Simulation summary

Crystal	Symmetry	System	Theory	V/N [Å^3/atom]	experimental value
six-layer hexagonal BaO3Ru	-	-	r2SCAN meta-GGA	13.4	BaO3Ru (R-3m): volume 13.78 Å³/atom (diffraction)
AgCs2I6Y	Fm-3m, #225	-	r2SCAN+rVV10	42.8	-
TiIr7	Fm-3m	-1% biaxial strain in the (001) plane	OFR2	14.0	-
MoSe6Zr3	R-3, #148	-	DFT (PBEsol)	21.3	-
Fr2NiCl4	I4/mmm	-	r2SCAN+U+rVV10	30.3	-
Hg2NI	P63/mmc	-	PET-MAD-S 1.6 (machine-learned potential)	28.5	-
PbZnSn2Se4	Pmmm	-	r2SCAN meta-GGA	25.6	-
Fe4YZn8	I4/mmm, #139	-	r2SCAN meta-GGA	14.6	-
La3O6Ti	P21/c, #14	-	r2SCAN+U	14.9	-
AuCu3	Pmm2, #25	-	DFT (PBEsol)	13.0	AuCu3 (Pm-3m): volume 13.08 Å³/atom (diffraction)
LaAuSbS	R-3m	-	r2SCAN+rVV10	26.6	-
KNaMg2P2	P4mm	-	DFT (PBEsol)	23.0	-
CoCrMn2	Fm-3m, #225	-	MEAM (force field)	11.8	-
CrMoV2	F-43m, #216	-1.5% (001) biaxial strain	HSE12s	12.8	-
Sr9Cu2Zn4O14	C2/m	-	r2SCAN meta-GGA	15.4	volume 15.44 Å³/atom (diffraction)
Al2Mo5Ti	P-4m2, #115	-	r2SCAN meta-GGA	15.2	-
Ir7PtRh2	P-1, #2	-	r2SCAN meta-GGA	14.2	-
alpha-FeSi2	-	-	OFR2	12.2	volume 12.88 Å³/atom (diffraction)
Fr3Rb5H8	R-3m	-	r2SCAN+rVV10	28.8	-
Cu10InPb	Pmmm, #47	-	DFT (PBEsol)	13.2	-
Au2CoPd2	I4/mmm, #139	-	r2SCAN meta-GGA	15.3	-
As2Ba2Cu	C2/m, #12	-	r2SCAN+rVV10	27.8	-
ordered Sn0.1Ge0.9	I-4m2, #119	-	vdW-DF-cx	24.7	-
Ba3CdO9Pu2	P321, #150	-	r2SCAN+U	16.2	-